Na2ZnSiO4 (space group Pna21)
functional: DFT-r2SCAN
constant-volume heat capacity at 50 K: 27.2 J/(mol K)
constant-volume heat capacity at 100 K: 68.0 J/(mol K)
constant-volume heat capacity at 200 K: 120.0 J/(mol K)
constant-volume heat capacity at 298 K: 148.0 J/(mol K)
constant-volume heat capacity at 600 K: 181.6 J/(mol K)
constant-volume heat capacity at 1000 K: 192.0 J/(mol K)

Ag₂Ga₅Mg₄ (space group P2/m)
functional: DFT-r2SCAN
energy above hull (E_hull): 47 meV per atom
cohesive energy: 2.55 eV/atom
electronic DOS g(E_F): 0.32 per eV per atom
unenhanced Sommerfeld coefficient γ: 8.1 mJ/(mol K²)
theoretical density: 5.49 g/cc

Ag₂CuSnTe₄ (space group I4̄2m)
functional: r²SCAN+rVV10
energy above hull (E_hull): 33 meV per atom
cohesive energy: 3.10 eV/atom
electronic DOS g(E_F): 0.48 per eV per atom
unenhanced Sommerfeld coefficient γ: 9.12 mJ/(mol K²)
theoretical density: 6.22 g/cc
formation energy with SOC: -0.106 eV/atom

Cl₄IrSc₄ (space group C2/c)
functional: DFT-r2SCAN
energy above hull (E_hull): 23 meV per atom
cohesive energy: 4.93 eV/atom
electronic DOS g(E_F): 0.41 per eV per atom
unenhanced Sommerfeld coefficient γ: 8.64 mJ/(mol K²)
theoretical density: 4.32 g/cc
formation energy with SOC: -1.767 eV/atom

SrLa3Cr4O12 (space group Cm)
functional: r²SCAN+U
energy above hull (E_hull): 7 meV per atom
electronic DOS g(E_F): 0.22 per eV per atom
unenhanced Sommerfeld coefficient γ: 10.2 mJ/(mol K²)
theoretical density: 6.48 g/cc

Au₄InMg₅ (space group P4/mmm)
functional: DFT-r2SCAN
energy above hull (E_hull): 20 meV per atom
cohesive energy: 2.98 eV/atom
electronic DOS g(E_F): 0.27 per eV per atom
unenhanced Sommerfeld coefficient γ: 6.3 mJ/(mol K²)
theoretical density: 9.16 g/cc
formation energy with SOC: -0.526 eV/atom

MnP₂Zr₆ (space group P6̄2m)
functional: DFT-r2SCAN
energy above hull (E_hull): 92 meV per atom
cohesive energy: 5.67 eV/atom
electronic DOS g(E_F): 0.58 per eV per atom
unenhanced Sommerfeld coefficient γ: 12.33 mJ/(mol K²)
theoretical density: 6.44 g/cc

Sc₇Te (space group Cmcm)
functional: DFT-r2SCAN
energy above hull (E_hull): 22 meV per atom
cohesive energy: 4.13 eV/atom
electronic DOS g(E_F): 0.97 per eV per atom
unenhanced Sommerfeld coefficient γ: 18.24 mJ/(mol K²)
theoretical density: 3.76 g/cc
formation energy with SOC: -0.324 eV/atom

Co₄Rh (space group I4/m), under biaxial strain of -1% in the (001) plane
functional: PBEsol+DMFT
electronic specific heat coefficient: 63.95 mJ/(mol K²)

NbV2Ir3 (space group P4/mmm)
functional: DFT-r2SCAN
energy above hull (E_hull): 43 meV per atom
cohesive energy: 6.77 eV/atom
electronic DOS g(E_F): 0.78 per eV per atom
unenhanced Sommerfeld coefficient γ: 11.04 mJ/(mol K²)
theoretical density: 14.78 g/cc
formation energy with SOC: -0.578 eV/atom

B2 CoSc (110), t_film = 13.0 Å
functional: PBEsol+DMFT
electronic specific heat coefficient: 10.536 mJ/(mol K²)

Gd3Ni6Ga2 (space group Im-3m)
functional: a learned potential, harmonic, at constant volume, without any electrons' part, on a structure that the potential relaxed and DFT didn't
harmonic heat capacity at 298 K by a learned potential: 262 J/(mol K)

NiPd₂, (001)-oriented film, ~12 Å thick ({110} of the parent cubic lattice), outermost Pd replaced by Pt
functional: PBEsol+DMFT
electronic specific heat coefficient: 27.597 mJ/(mol K²)

In₈PdSr₂ (space group P4/mmm)
functional: DFT-r2SCAN
energy above hull (E_hull): 62 meV per atom
cohesive energy: 2.87 eV/atom
electronic DOS g(E_F): 0.40 per eV per atom
unenhanced Sommerfeld coefficient γ: 10.2 mJ/(mol K²)
theoretical density: 6.95 g/cc

Sc₂Si₅V₄ (space group Ibam)
functional: DFT-r2SCAN
energy above hull (E_hull): 14 meV per atom
cohesive energy: 5.28 eV/atom
electronic DOS g(E_F): 0.23 per eV per atom
unenhanced Sommerfeld coefficient γ: 5.9 mJ/(mol K²)
theoretical density: 4.56 g/cc

Al₂Au₇Zn₂ (space group Imm2)
functional: DFT-r2SCAN
energy above hull (E_hull): 37 meV per atom
cohesive energy: 3.33 eV/atom
electronic DOS g(E_F): 0.23 per eV per atom
unenhanced Sommerfeld coefficient γ: 6.1 mJ/(mol K²)
theoretical density: 14.24 g/cc
formation energy with SOC: -0.241 eV/atom

Ti4Ru3Pd (space group Pmmm)
functional: DFT-r2SCAN
energy above hull (E_hull): 54 meV per atom
cohesive energy: 5.93 eV/atom
electronic DOS g(E_F): 0.77 per eV per atom
unenhanced Sommerfeld coefficient γ: 14.56 mJ/(mol K²)
theoretical density: 8.49 g/cc

Bi₂Pd (space group I4/mcm), spin-orbit: if heavy
functional: Eliashberg theory (on r²SCAN's linear response, with PBEsol's spin-orbit correction)
superconducting transition temperature from isotropic Eliashberg theory: 4.4 K
anisotropic Eliashberg Tc with the r2SCAN functional (incl. SOC correction, if any): 4.5 K
electron-phonon coupling strength: 1.00
logarithmic average phonon frequency ω_log in r2SCAN, including any spin-orbit correction: 6.4 meV
r2SCAN electronic specific heat coefficient γ, including any spin-orbit correction: 6.70 mJ/(mol K²)
clean-limit London penetration depth (r2SCAN, with any spin-orbit correction): 70 nm
observed: Bi2Pd (I4/mmm): Sommerfeld coefficient 7.38 mJ/(mol K²) (at a low temperature, by relaxation calorimetry, on a single crystal); Bi2Pd (monoclinic, α): superconducting temperature 1.7 K; Bi2Pd (alpha, monoclinic centrosymmetric, C2/m): electron–phonon coupling constant 0.54 (single crystal, by McMillan's formula, heat capacity with McMillan analysis)

Cu3Au-type HfIr₃
functional: DFT-PBEsol
directionally averaged linear coefficient of thermal expansion (CTE) at 300 K: 6.496 ppm/K
Grüneisen coefficient at a temperature of 300 K: 2.249
constant-pressure heat capacity at 300 K: 99.08 J/(mol K)
entropy S at T = 298.15 K: 143.96 J/(mol K)

CrSnS2 (space group P21/m)
functional: r²SCAN+rVV10
energy above hull (E_hull): 33 meV per atom
cohesive energy: 4.10 eV/atom
electronic DOS g(E_F): 0.21 per eV per atom
unenhanced Sommerfeld coefficient γ: 2.00 mJ/(mol K²)
theoretical density: 4.75 g/cc
formation energy with SOC: -0.757 eV/atom

Ag₃Au₁₂Sb (space group P4/mmm)
functional: DFT-r2SCAN
energy above hull (E_hull): 40 meV per atom
cohesive energy: 3.27 eV/atom
electronic DOS g(E_F): 0.26 per eV per atom
unenhanced Sommerfeld coefficient γ: 9.9 mJ/(mol K²)
theoretical density: 16.24 g/cc
formation energy with SOC: -0.005 eV/atom

CuRh₅W₄ (space group Pmmm)
functional: DFT-r2SCAN
energy above hull (E_hull): 72 meV per atom
cohesive energy: 6.42 eV/atom
electronic DOS g(E_F): 0.60 per eV per atom
unenhanced Sommerfeld coefficient γ: 14.2 mJ/(mol K²)
theoretical density: 15.26 g/cc
formation energy with SOC: -0.114 eV/atom

cubic Hf₃N₄
functional: DFT-r2SCAN
constant-volume heat capacity at 50 K: 25.2 J/(mol K)
constant-volume heat capacity at 100 K: 57.4 J/(mol K)
constant-volume heat capacity at 200 K: 103.6 J/(mol K)
constant-volume heat capacity at 298 K: 131.6 J/(mol K)
constant-volume heat capacity at 600 K: 161.0 J/(mol K)
constant-volume heat capacity at 1000 K: 169.4 J/(mol K)

P₃ScY₂ (space group P3̄m1)
functional: DFT-r2SCAN
energy above hull (E_hull): 19 meV per atom
cohesive energy: 5.53 eV/atom
electronic DOS g(E_F): 0.09 per eV per atom
unenhanced Sommerfeld coefficient γ: 1.20 mJ/(mol K²)
theoretical density: 4.06 g/cc

Ti2NbZn (space group P4/mmm), double counting: fixed, bands: pbesol, kelvin: 600
functional: PBEsol+DMFT at 600 K with a fixed double counting
magnetic-ion contribution to the states at the poorer edge of the DMFT gap (0 if there is no gap or a wide band sets it): 0.00 %
electronic heat capacity coefficient by DMFT: 16.52 mJ/(mol K²)

Ag₃Al₅Y₂ (space group Ibam)
functional: DFT-r2SCAN
energy above hull (E_hull): 34 meV per atom
cohesive energy: 3.86 eV/atom
electronic DOS g(E_F): 0.35 per eV per atom
unenhanced Sommerfeld coefficient γ: 8.3 mJ/(mol K²)
theoretical density: 5.37 g/cc

Al₃Ir₄Zn (space group R3̄m)
functional: DFT-r2SCAN
energy above hull (E_hull): 0.0 meV per atom
cohesive energy: 5.98 eV/atom
electronic DOS g(E_F): 0.13 per eV per atom
unenhanced Sommerfeld coefficient γ: 2.56 mJ/(mol K²)
theoretical density: 14.17 g/cc
formation energy with SOC: -0.862 eV/atom

AuCaP (space group P6₃/mmc)
functional: DFT-PBEsol
lowest optical-branch frequency at the BZ center (negative for an imaginary mode): 58.73 cm^-1
directionally averaged linear coefficient of thermal expansion (CTE) at 300 K: 14.11 ppm/K
basal-plane linear expansion coefficient α_⊥ at 300 K: 10.62 ppm/K
linear thermal expansivity along c at 300 K: 21.09 ppm/K
Grüneisen coefficient at a temperature of 300 K: 1.567
constant-pressure heat capacity at 300 K: 71.73 J/(mol K)

CrRh₂ (0001) (space group P6₃/mmc), t_film = 6.4 Å
functional: PBEsol+DMFT
electronic specific heat coefficient: 6.204 mJ/(mol K²)

Sc2Rh4ZnAgB (space group I4mm)
functional: PBEsol+DMFT
electronic specific heat coefficient: 3.582 mJ/(mol K²)

Cr₅Fe (space group Cmmm)
functional: DFT-r2SCAN
energy above hull (E_hull): 144 meV per atom
cohesive energy: 3.54 eV/atom
electronic DOS g(E_F): 0.18 per eV per atom
unenhanced Sommerfeld coefficient γ: 2.52 mJ/(mol K²)
theoretical density: 6.99 g/cc

LaMg₁₁Zn (space group C2/m)
functional: DFT-r2SCAN
energy above hull (E_hull): 2 meV per atom
cohesive energy: 1.96 eV/atom
electronic DOS g(E_F): 0.36 per eV per atom
unenhanced Sommerfeld coefficient γ: 11.0 mJ/(mol K²)
theoretical density: 2.60 g/cc